Simulation summary

| compound | symmetry | case | method | remark | result | measured |
|---|---|---|---|---|---|---|
| Fe5RhPd4 | #123 | - | r²SCAN + SOC | - | magnetic polarization J (spin only) 1.56 T | - |
| cubic LiBr(110)/orthorhombic Ag2GeO3(001) stack | - | - | r²SCAN+rVV10 with HSE06 band edges | - | valence band step from the substrate to the film -1.13 eV; conduction band step from the substrate to the film 3.77 eV | - |
| (311) L12 Ni3Al surface | - | 6.4 Å thin film | HSE06 | doubtful: it includes the strain energy of another functional's geometry | surface energy 2.22 J/m^2 | - |
| Th2N3H2 | #166 | - | r²SCAN+D4 | - | rigidity modulus 31 GPa; modulus of elasticity 80 GPa | - |
| aragonite-type LaBO3(101)/cubic In2O3(100) stack | - | - | r²SCAN+rVV10 with HSE06 band edges | - | valence band step from the substrate to the film -0.25 eV; conduction band step from the substrate to the film 3.88 eV | - |
| LaCu2Zn4 | I4/mmm | - | r2SCAN | - | imaginary part of the interband dielectric function at 3 eV 12; imaginary part of the interband dielectric function at 5 eV 7.0 | - |
| La2SiO5 | P21/c | at 300 K | r2SCAN | - | lattice contribution to the thermal conductivity parallel to a 3.0 W m-1 K-1; b-axis lattice thermal conductivity 2.6 W m-1 K-1; lattice thermal conductivity along the c axis 3.4 W m-1 K-1 | - |
| (100) Ba4In6O13 surface | #45 | terminated by half a plane of O, with O beneath, from the bulk band edges | r2SCAN | - | VBM depth below vacuum 5.43 eV | - |
| β-AlGaO3/β-Al0.5Ga1.5O3 heterostructure, (010) orientation, at the in-plane lattice constant of β-Ga2O3 | - | - | a dielectric-dependent hybrid + SOC | - | conduction band step from the first layer to the second layer -0.598 eV; calculated band gap Eg of the first layer 6.12 eV; calculated band gap Eg of the second layer 5.44 eV | - |
| Ca2Zr2B2TeO12 | #5 | temperature: 300 | Boltzmann equation in PET-MAD, on a structure that the potential relaxed and DFT didn't | - | mean phonon thermal conductivity κph at 300 K from the Peierls-Boltzmann equation with a learned interatomic potential 4.53 W m-1 K-1; phonon thermal conductivity in the direction of highest conductivity at 300 K from Boltzmann transport calculations with an ML potential 5.85 W m-1 K-1; lattice thermal conductivity along the least conductive direction at 300 K (BTE, machine-learned potential) 3.70 W m-1 K-1; anisotropy factor κ_lat(max)/κ_lat(min) at T = 300 K from the BTE with MLIP force constants 1.58; Tr(κL)/3 of the isotope-pure crystal at 300 K from the phonon Boltzmann equation with an ML interatomic potential 4.57 W m-1 K-1; average fractional linewidth Γ/ω at T = 300 K from the phonon BTE with an ML potential 1.64 % | - |
| perovskite BiRhO3 | - | - | r2SCAN | - | lattice parameter a 5.863 Å; lattice parameter b 7.761 Å; c lattice constant 5.367 Å; density 9.788 g/cm³; mean distance to the closest neighbouring atom 2.100 Å; shortest nearest-neighbor distance 2.055 Å | a = 5.81, b = 7.772, c = 5.351 Å (synchrotron X-ray powder diffraction, on the paper's own axes) |
| NiAu2F8 | P21/c | (001) surface, ending in F over F and Au | r²SCAN+U | - | surface energy 0.57 J/m^2 | - |
| M-type LuTaO4 | #15 | - | r2SCAN | - | K0 174 GPa | - |
| RbBiH2F8 | P-1 | - | r²SCAN+rVV10 | - | DOS effective mass md* of the conduction band 1.7 m₀; effective density of states at the conduction band edge at 300 K 5.7e+19 cm^-3; energy separation to the next conduction band 4.93 eV; hole effective mass mh* 5.4 m₀; m*_DOS,h 12 m₀; valence-band effective DOS at 300 K 1.1e+21 cm^-3 | - |
| C22H14 | P21 | - | r²SCAN+rVV10 shifted to the HSE06 gap | - | direct absorption edge (α = 1 μm⁻¹) 3.02 eV; calculated absorption threshold measured from the band-gap energy 0.05 eV; direct absorption edge (α = 10 μm⁻¹) 3.19 eV; direct optical absorption coefficient α at λ = 589 nm 0.00 per μm; theoretical maximum power conversion efficiency of a 0.5 μm thick solar cell from direct absorption 4.4 % | - |
| Te2As2S | - | sheet, two layers, parallel, Te over As | PET-MAD-S 1.6+D3(BJ) (machine-learned potential) | - | bilayer binding energy 0.346 J/m^2 | - |
| hexagonal WSi2 | - | - | r²SCAN + SOC | The undoped crystal's own electrons and holes change the coefficient by 10 μV/K or more up to 10¹⁹ per cm³ at 300 K, up to 10²⁰ at 600 K and up to 10²⁰ at 900 K, and the second set's often at heavier doping and lower temperature too. Those values, of which some even have their sign reversed, hang on the gap, and on giving electrons and holes the same relaxation time. HSE06 gives these bands a gap of 0.41 eV | conductivity-to-relaxation-time ratio (undoped, a direction, 300 K) 0.36 ×10¹⁸ per Ω m s; conductivity-to-relaxation-time ratio (undoped, a direction, 600 K) 2.5 ×10¹⁸ per Ω m s; conductivity-to-relaxation-time ratio (undoped, a direction, 900 K) 6.5 ×10¹⁸ per Ω m s; ratio of c-axis electrical conductivity to relaxation time at 300 K without doping 0.45 ×10¹⁸ per Ω m s; ratio of c-axis electrical conductivity to relaxation time at 600 K without doping 3.1 ×10¹⁸ per Ω m s; ratio of c-axis electrical conductivity to relaxation time at 900 K without doping 8.4 ×10¹⁸ per Ω m s | - |
| MgSn5O6 | #99 | external pressure of 3 GPa | r²SCAN+rVV10 | - | mean atomic volume 15.9 Å^3/atom | - |
| (106) AgZnInSe3 surface | #122 | - | r²SCAN+rVV10 | - | surface energy 0.52 J/m^2 | - |
| ordered W0.5Mo0.5S2 | #164 | rhenium at the tungsten position, at the chemical potential limit most favorable to the defect | r²SCAN+rVV10 with HSE06 band edges | further charges may be stable | midgap formation energy 0.69 eV | - |
| (001) AgMnPO4 surface | #2 | O-terminated, with P beneath | r²SCAN+U | - | mean tensile surface stress (τ11 + τ22)/2 0.9 N/m | - |
| Ga5P3As2 | C2 | - | r2SCAN | - | lowest zone-center optical phonon frequency (negative if imaginary) 104.7 cm-1; mean clamped-ion dielectric constant 10.14; isotropically averaged refractive index n(λ → ∞) 3.185 | - |
| LaZnTl | #194 | - | r2SCAN | - | net magnetization 0.00 μ_B/atom | - |
| Cu2InAlSe4 | #82 | copper vacancy defect, Wyckoff site 2c, atomic coordinates 0, 0.5, 0.25 | HSE06 | - | (−/0) acceptor level above the valence band 0.08 eV; (−/0) acceptor level below the conduction band 1.39 eV | - |